We ran r2SCAN+D3(BJ) on Na2H11PO8 (Pmn21, orthorhombic) (ε_[100] = -1.5%, uniaxial) and found that its lattice constant a is 6.957 Å, its b-axis length is 6.423 Å, its lattice constant c is 9.027 Å, its density ρ is 1.779 g/cc, its average distance from each atom to its closest neighbor is 1.214 Å and its minimum first-shell coordination distance d_min of H is 0.976 Å. In the lab, Na2H11PO8 (Pmn21) shows a = 7.17, b = 6.36, c = 9.07 Å (diffraction, on the paper's own axes).
When Cs2Na2Mg4SbAs3 (I4mm) (-2.4% biaxial strain in the (001) plane) is calculated with r2SCAN, the lattice constant a is 6.266 Å, the lattice constant c is 18.22 Å, the density ρ is 3.507 g/cc, the average distance from each atom to its closest neighbor is 2.939 Å, the minimum first-shell coordination distance d_min of Mg is 2.649 Å and the maximum distance from Mg to its first-shell neighbors is 3.295 Å.
We ran r2SCAN+D3(BJ) on Hf2SnS2Se4 (P3m1) (+2% uniaxial strain along [11-20]) and found that its lattice constant a is 3.736 Å, its lattice constant c is 18.27 Å, its density ρ is 6.359 g/cc, its average distance from each atom to its closest neighbor is 2.618 Å, its minimum first-shell coordination distance d_min of Se is 2.656 Å and its maximum distance from Se to its first-shell neighbors is 2.697 Å.
We ran r2SCAN+D3(BJ) on NbSn2TiSe8 (P3m1, trigonal) (under biaxial strain of -2% in the (0001) plane) and found that its lattice constant a is 3.609 Å, its lattice constant c is 24.98 Å, its density ρ is 5.953 g/cc, its average distance from each atom to its closest neighbor is 2.623 Å, its minimum first-shell coordination distance d_min of Se is 2.561 Å and its maximum distance from Se to its first-shell neighbors is 2.655 Å.
When B5P2AsSb2 (C2) is calculated with HSE06, the lattice constant a is 10.82 Å, the b-axis length is 4.849 Å, the lattice constant c is 7.650 Å, the density ρ is 5.077 g/cc and the average distance from each atom to its closest neighbor is 2.029 Å.
When Cd2OSe (P4/nmm) is calculated with HSE06, the lattice constant a is 4.286 Å, the lattice constant c is 8.269 Å, the density ρ is 6.993 g/cc and the average distance from each atom to its closest neighbor is 2.336 Å.
We ran HSE06+D3 on C6FI2N3O6 (C2) (at 1 GPa) and found that its lattice constant a is 10.50 Å, its b-axis length is 8.558 Å, its lattice constant c is 6.253 Å, its density ρ is 2.892 g/cc, its average distance from each atom to its closest neighbor is 1.371 Å and its minimum first-shell coordination distance d_min of C is 1.310 Å.
When sodium indate (R-3m, rhombohedral) (ε_[1-100] = -0.8%, uniaxial) is calculated with HSE06, the lattice constant a is 3.225 Å, the lattice constant c is 16.43 Å, the density ρ is 5.685 g/cc, the average distance from each atom to its closest neighbor is 2.252 Å, the minimum first-shell coordination distance d_min of O is 2.192 Å and the maximum distance from O to its first-shell neighbors is 2.448 Å. Experimentally, unstrained NaInO2 (CsCl2I type, R-3m) has a = 3.235, c = 16.35 Å.
We ran r2SCAN on Ag2Al2Se2TeS (P1) (at 4 GPa) and found that its lattice constant a is 5.776 Å, its b-axis length is 6.093 Å, its lattice constant c is 6.717 Å, its density ρ is 5.227 g/cc, its average distance from each atom to its closest neighbor is 2.378 Å and its minimum first-shell coordination distance d_min of S is 2.245 Å.
When SiO2 (C2221) (at 6 GPa) is calculated with r2SCAN, the lattice constant a is 4.508 Å, the b-axis length is 8.528 Å, the lattice constant c is 7.722 Å, the density ρ is 2.688 g/cc, the average distance from each atom to its closest neighbor is 1.600 Å and the minimum first-shell coordination distance d_min of O is 1.592 Å. Measurements on SiO2 (C2221) find a = 5.034, b = 8.755, c = 8.212 Å (diffraction, on the paper's own axes). Measurements on SiO2 (α-tridymite, C2221) at ambient pressure find a density of 2.26 g/cm³.
We ran HSE06 on Cu2Al2SeS3 (C2) (+1% uniaxial strain along [010]) and found that its lattice constant a is 11.84 Å, its b-axis length is 5.460 Å, its lattice constant c is 5.403 Å, its density ρ is 3.793 g/cc, its average distance from each atom to its closest neighbor is 2.298 Å and its minimum first-shell coordination distance d_min of Se is 2.381 Å.
We ran r2SCAN on zinc-blende Si0.5Ge0.5 and found that its lattice constant a is 5.545 Å.
When Co2Cu2In3Sb3 (P3m1, trigonal) is calculated with PBEsol, the lattice constant a is 4.125 Å, the lattice constant c is 12.84 Å, the density ρ is 8.374 g/cc, the average distance from each atom to its closest neighbor is 2.567 Å and the shortest interatomic contact is 2.449 Å.
When I substituting for Se (3-fold site) in Ga5P3Se3 (Pm) (1 in 9) is calculated with r2SCAN, the lattice constant a is 3.892 Å, the b-axis length is 11.65 Å, the lattice constant c is 5.561 Å, the mean dopant-site bond length (CN = 3) is 2.779 Å and the per-atom volume change ΔV/V_0 is 2.385 %.
When alpha-Sn2Hg3K2S8 is calculated with HSE06, the lattice constant a is 19.895 Å, the b-axis length is 9.970 Å and the lattice constant c is 8.823 Å. Experiment gives it a = 19.563, b = 9.853, c = 8.467 Å (293 K, diffraction, on the paper's own axes).
When vanadium nitride (I41md, tetragonal) is calculated with r2SCAN, the lattice constant a is 2.672 Å and the lattice constant c is 9.496 Å.
We ran r2SCAN on Sr2Zn3Ga4Si (P-4m2) (+0.8% biaxial strain in the (001) plane) and found that its lattice constant a is 4.354 Å, its lattice constant c is 10.70 Å, its density ρ is 5.554 g/cc, its average distance from each atom to its closest neighbor is 2.711 Å, its minimum first-shell coordination distance d_min of Ga is 2.523 Å and its maximum distance from Ga to its first-shell neighbors is 2.596 Å.
When Sc-site Bi in Zr2HfScN (P2/m, monoclinic) (on 1 of 6 sublattice sites) is calculated with r2SCAN, the lattice constant a is 4.417 Å, the b-axis length is 4.620 Å, the lattice constant c is 4.622 Å, the mean dopant-site bond length (CN = 12) is 3.243 Å and the per-atom volume change ΔV/V_0 is 0.192 %.
When S-site Br in PdAsS (P213, cubic) (on 1 of 8 sublattice sites) is calculated with r2SCAN, the lattice constant a is 6.037 Å, the mean dopant-site bond length (CN = 4) is 2.623 Å and the per-atom volume change ΔV/V_0 is 2.305 %.
When orthorhombic perovskite sodium magnesium fluoride is calculated with vdW-DF-cx, the lattice constant a is 5.543 Å, the b-axis length is 7.728 Å and the lattice constant c is 5.397 Å. Experiment gives it a = 5.487, b = 7.664, c = 5.358 Å (275 K, diffraction, on the paper's own axes).
We ran r2SCAN on B3 magnesium selenide and found that its lattice constant a is 5.947 Å.
We ran PBEsol on CaCePd2As2 (Pmma) (-0.8% uniaxial strain along [001]) and found that its lattice constant a is 7.646 Å, its b-axis length is 4.323 Å, its lattice constant c is 7.345 Å, its density ρ is 7.426 g/cc, its average distance from each atom to its closest neighbor is 2.670 Å and its minimum first-shell coordination distance d_min of Pd is 2.452 Å.
We ran rev-vdW-DF2 on CaCl2-type calcium bromide and found that its lattice constant a is 6.505 Å, its b-axis length is 6.909 Å and its lattice constant c is 4.300 Å. Experimentally, CaBr2 (Pnnm) has a = 6.584, b = 6.871, c = 4.342 Å (diffraction, on the paper's own axes).
When RhSb2 (P21/c) (-2.4% uniaxial strain along [100]) is calculated with r2SCAN, the lattice constant a is 6.497 Å, the b-axis length is 6.633 Å, the lattice constant c is 6.725 Å, the density ρ is 8.752 g/cc, the average distance from each atom to its closest neighbor is 2.620 Å and the minimum first-shell coordination distance d_min of Sb is 2.599 Å. In experiments on RhSb2 (P21/c), a = 6.616, b = 6.56, c = 6.686 Å (powder, on the paper's own axes). In experiments on unstrained RhSb2 (arsenopyrite, P21/c), the density is 8.867 g/cm³ (298 K).
We ran r2SCANh on rock-salt yttrium nitride and found that its lattice constant a is 4.890 Å. Experimentally, it has a = 4.877 Å (NaCl type, 296 K).
We ran PBEsol on cadmium diarsenide (I4122, tetragonal) (under biaxial strain of -3% in the (001) plane) and found that its lattice constant a is 7.721 Å, its lattice constant c is 4.797 Å, its density ρ is 6.092 g/cc, its average distance from each atom to its closest neighbor is 2.527 Å, its minimum first-shell coordination distance d_min of As is 2.454 Å and its maximum distance from As to its first-shell neighbors is 2.671 Å. In experiments on unstrained CdAs2 (tetragonal, I4122), a = 7.954, c = 4.678 Å (300 K) and the density is 5.64 g/cm³.
When AlCdSbTe (Cm, monoclinic) is calculated with HSE06, the lattice constant a is 7.728 Å, the b-axis length is 4.462 Å, the lattice constant c is 7.854 Å, the density ρ is 5.048 g/cc, the average distance from each atom to its closest neighbor is 2.700 Å and the average distance from Al to its 4 nearest neighbors is 2.688 Å.
When I-site Br in Rb3OI (P63/mmc, hexagonal) (on 1 of 6 sublattice sites) is calculated with r2SCAN, the lattice constant a is 7.726 Å, the lattice constant c is 6.983 Å, the mean dopant-site bond length (CN = 18) is 4.266 Å and the per-atom volume change ΔV/V_0 is -1.564 %.
We ran OFR2 on Pd2HfGa (Fm-3m) and found that its lattice constant a is 6.343 Å.
When ordered ZnSn0.5Si0.5N2 (Pm, monoclinic) is calculated with r2SCAN, the lattice constant a is 5.248 Å, the b-axis length is 3.201 Å, the lattice constant c is 5.785 Å, the density ρ is 5.702 g/cc, the average distance from each atom to its closest neighbor is 1.861 Å and the angle between the a and c axes of the conventional cell is 90.90 degrees.
When IrFe4 (I4/m, tetragonal) is calculated with PBEsol, the lattice constant a is 6.447 Å, the lattice constant c is 2.835 Å, the density ρ is 11.71 g/cc and the average distance from each atom to its closest neighbor is 2.459 Å.
We ran AM05 on double perovskite lanthanum magnesium titanate and found that its lattice constant a is 5.528 Å, its b-axis length is 5.587 Å, its lattice constant c is 9.579 Å and its β angle is 125.13 degrees. Experiment gives La2MgTiO6 (P21/c) a = 5.564 Å (powder XRD, on the paper's own axes).